Computed values

Within r²SCAN+rVV10, CuF12Pt2 (P-1) is found to have a 50 K vibrational entropy of 33 J/(mol K), a 100 K vibrational entropy of 104 J/(mol K), a 200 K vibrational entropy of 242 J/(mol K), a 298 K vibrational entropy of 352 J/(mol K), a 600 K vibrational entropy of 585 J/(mol K) and a 1000 K vibrational entropy of 768 J/(mol K).

Ca2Pd5Cu2In (P4/mbm) was studied in r²SCAN, where its ΔE_hull equals 0.0 meV/atom, its E_coh per atom equals 4.05 eV/atom, its N(E_F) equals 0.35 per eV per atom, its γ_band equals 8.2 mJ/(mol K²) and its density equals 8.23 g/cm3.

Within r²SCAN, Ag3Sn alloyed with Zn at 4 of 18 Ag positions and Sb at 1 of 6 Sn positions (remark: it fails the test of stability) is found to have a volume change on formation from the elements of -4.18 %, a heat of formation (ΔH_form) of 0.0404 eV/atom and an energy with respect to the most stable combination of other phases of 0.062 eV/atom.

Ti5FeRu4 (P4/mmm) was studied in r²SCAN, where its ΔE_hull equals 4 meV/atom, its E_coh per atom equals 6.04 eV/atom, its N(E_F) equals 0.26 per eV per atom, its γ_band equals 6.2 mJ/(mol K²) and its density equals 8.20 g/cm3.

Within r²SCAN, harmonic, Hf3N4Sc (Pm-3m) (element: Sc) is found to have a high-to-low edge ratio of the lowest-lying vibrational band gap at the r2SCAN level (1 if no gap opens) of 1.45, a zero-point energy E_ZP from r2SCAN phonons of 63.0 meV/atom, a r2SCAN vibrational entropy at 298 K of 161.6 J/(mol K), an average vibrational frequency of Sc (r2SCAN) of 280 1/cm, a scandium mean force constant ⟨F⟩ calculated with r2SCAN of 217 N/m and an RMS displacement of Sc along one axis at 0 K (r2SCAN) of 0.0378 angstrom.

Within PBEsol+DMFT, a Pd5ScZn4(110) slab (P4/mmm) (film thickness 9.0 Å) is found to have a linear specific heat coefficient γ of 6.36 mJ/(mol K²).

Within PBEsol+DMFT, Ni2Si2Y (I4/mmm) (-2% (110) biaxial strain) is found to have a linear specific heat coefficient γ of 7.730 mJ/(mol K²).

rock-salt NaCl (Fm-3m) was studied in r²SCAN+rVV10, quasi-harmonic to first order, at constant pressure, with the electrons' part, if any, where its constant-pressure heat capacity C_p at 300 K computed with the r2SCAN functional equals 49.8 J/(mol K). In experiments on it, the heat capacity is 50.5 J/(mol K) (298.15 K, evaluated compilation).

Within r²SCAN, BaSrAg5Al5 (Amm2) is found to have a ΔE_hull of 6 meV/atom, an E_coh per atom of 3.30 eV/atom, a N(E_F) of 0.35 per eV per atom, a γ_band of 10.0 mJ/(mol K²) and a density of 5.73 g/cm3.

Within PBEsol+DMFT, Mo2GaC MAX phase (P63/mmc) is found to have a linear specific heat coefficient γ of 5.836 mJ/(mol K²).

Within PBEsol+DMFT, CMo2Sn (P-6m2) (using the Mo2GaC cell parameters) is found to have a linear specific heat coefficient γ of 7.560 mJ/(mol K²).

Cr3Ru4V (Im-3m) was studied in PBEsol+DMFT, where its linear specific heat coefficient γ equals 92.00 mJ/(mol K²).

Ca3FeN3 (P63/m) was studied in r²SCAN, where its heat capacity at 50 K and constant volume equals 18.9 J/(mol K), its heat capacity at 100 K and constant volume equals 65.1 J/(mol K), its heat capacity at 200 K and constant volume equals 120.4 J/(mol K), its heat capacity at 298 K and constant volume equals 143.5 J/(mol K), its heat capacity at 600 K and constant volume equals 165.2 J/(mol K) and its heat capacity at 1000 K and constant volume equals 170.8 J/(mol K).

Within r²SCAN, Pt2Al3 alloyed with Co at 2 of 8 Pt positions and Pb at 1 of 12 Al positions (remark: it fails the test of stability) is found to have a volume change on formation from the elements of -1.09 %, a heat of formation (ΔH_form) of -0.805 eV/atom and an energy with respect to the most stable combination of other phases of 0.11 eV/atom.

CaB2O4 (P21/c) was studied in a learned potential, harmonic, on a structure that the potential relaxed and DFT didn't, where its edge ratio ν_high/ν_low of the lowest-lying vibrational band gap predicted by an ML potential (1 for a gapless spectrum) equals 1, its MLIP zero-point energy E_ZPE equals 112.8 meV/atom and its S_vib (298 K, MLIP) equals 74.2 J/(mol K). As measured, CaB2O4 (orthorhombic) has a standard entropy of 105 J/(mol K) (298 K).

CGaSc3 (Pm-3m) was studied in r²SCAN, where its heat capacity at 50 K and constant volume equals 23.0 J/(mol K), its heat capacity at 100 K and constant volume equals 58.5 J/(mol K), its heat capacity at 200 K and constant volume equals 92.5 J/(mol K), its heat capacity at 298 K and constant volume equals 107.0 J/(mol K), its heat capacity at 600 K and constant volume equals 119.5 J/(mol K) and its heat capacity at 1000 K and constant volume equals 123.0 J/(mol K).

CaMg5Au2 (Immm) was studied in r²SCAN, where its ΔE_hull equals 36 meV/atom, its E_coh per atom equals 2.63 eV/atom, its N(E_F) equals 0.43 per eV per atom, its γ_band equals 8.16 mJ/(mol K²), its density equals 5.09 g/cm3 and its formation energy E_f calculated with spin–orbit coupling (SOC) equals -0.458 eV/atom.

Within r²SCAN, Sr5Ge4 (C2/m) is found to have a ΔE_hull of 34 meV/atom, an E_coh per atom of 3.38 eV/atom, a N(E_F) of 0.27 per eV per atom, a γ_band of 5.76 mJ/(mol K²) and a density of 4.42 g/cm3.

CuPtSc2 (P4/mmm) was studied in r²SCAN, where its ΔE_hull equals 18 meV/atom, its E_coh per atom equals 5.23 eV/atom, its N(E_F) equals 0.65 per eV per atom, its γ_band equals 6.12 mJ/(mol K²), its density equals 8.35 g/cm3 and its formation energy E_f calculated with spin–orbit coupling (SOC) equals -0.814 eV/atom.

Si5Sn (P3m1) was studied in PET-OMAD-S (machine-learned potential), where its S(298.15 K) equals 148.20 J/(mol K).

Ba2YIrO6 (Fm-3m) was studied in r²SCAN, where its 50 K vibrational entropy equals 23 J/(mol K), its 100 K vibrational entropy equals 76 J/(mol K), its 200 K vibrational entropy equals 175 J/(mol K), its 298 K vibrational entropy equals 251 J/(mol K), its 600 K vibrational entropy equals 408 J/(mol K) and its 1000 K vibrational entropy equals 532 J/(mol K).

Rb2SeO4 (Pnma) was studied in r²SCAN, where its 50 K vibrational entropy equals 39.9 J/(mol K), its 100 K vibrational entropy equals 94.5 J/(mol K), its 200 K vibrational entropy equals 169.4 J/(mol K), its 298 K vibrational entropy equals 221.2 J/(mol K), its 600 K vibrational entropy equals 327.6 J/(mol K) and its 1000 K vibrational entropy equals 412.3 J/(mol K). In experiments on it, the standard entropy is 200 J/(mol K) (orthorhombic, 298 K).

PdPtSi (P4/mmm) (superlattice period 2 + 2) was studied in PBEsol+DMFT, where its linear specific heat coefficient γ equals 2.577 mJ/(mol K²).

Within a learned potential, harmonic, on a structure that the potential relaxed and DFT didn't, B4CoFe3 (Pm) is found to have an edge ratio ν_high/ν_low of the lowest-lying vibrational band gap predicted by an ML potential (1 for a gapless spectrum) of 1.41, a MLIP zero-point energy E_ZPE of 75.7 meV/atom and a S_vib (298 K, MLIP) of 124.0 J/(mol K).

Within PBEsol+DMFT, AsNi5Ti (P4/mmm) is found to have a linear specific heat coefficient γ of 9.464 mJ/(mol K²).

Within r²SCAN, Ti3W (Fm-3m) is found to have a 50 K vibrational entropy of 18.8 J/(mol K), a 100 K vibrational entropy of 53.2 J/(mol K), a 200 K vibrational entropy of 108.4 J/(mol K), a 298 K vibrational entropy of 145.2 J/(mol K), a 600 K vibrational entropy of 213.2 J/(mol K) and a 1000 K vibrational entropy of 263.6 J/(mol K).

Within r²SCAN, Ag2InSc (P63/mmc) is found to have a ΔE_hull of 77 meV/atom, an E_coh per atom of 3.30 eV/atom, a N(E_F) of 0.60 per eV per atom, a γ_band of 5.68 mJ/(mol K²) and a density of 7.71 g/cm3.

AsGeW (C2/m) was studied in r²SCAN, quasi-harmonic to first order, at constant pressure, with the electrons' part, if any, where its constant-pressure heat capacity C_p at 300 K computed with the r2SCAN functional equals 70.5 J/(mol K).

MoRhTa4 (P4/mmm) was studied in r²SCAN, where its ΔE_hull equals 47 meV/atom, its E_coh per atom equals 7.43 eV/atom, its N(E_F) equals 0.57 per eV per atom, its γ_band equals 7.98 mJ/(mol K²), its density equals 15.17 g/cm3 and its formation energy E_f calculated with spin–orbit coupling (SOC) equals -0.284 eV/atom.

Within r²SCAN, CuGa6Zn (C2/m) is found to have a ΔE_hull of 75 meV/atom, an E_coh per atom of 2.77 eV/atom, a N(E_F) of 0.27 per eV per atom, a γ_band of 5.12 mJ/(mol K²) and a density of 6.73 g/cm3.

InLi2Rh (F-43m) was studied in r²SCAN, where its heat capacity at 50 K and constant volume equals 23.6 J/(mol K), its heat capacity at 100 K and constant volume equals 49.6 J/(mol K), its heat capacity at 200 K and constant volume equals 78.4 J/(mol K), its heat capacity at 298 K and constant volume equals 88.8 J/(mol K), its heat capacity at 600 K and constant volume equals 96.8 J/(mol K) and its heat capacity at 1000 K and constant volume equals 98.8 J/(mol K).

Within r²SCAN, Ge3LaPd2 (I4/mmm) is found to have a ΔE_hull of 64 meV/atom, an E_coh per atom of 4.65 eV/atom, a N(E_F) of 0.47 per eV per atom, a γ_band of 6.60 mJ/(mol K²) and a density of 7.98 g/cm3.